Measurements on Sr2YbNbO6 (P21/c, 20 atoms per cell, 295 K, diffraction) yield a unit cell volume of 276.6 Å³.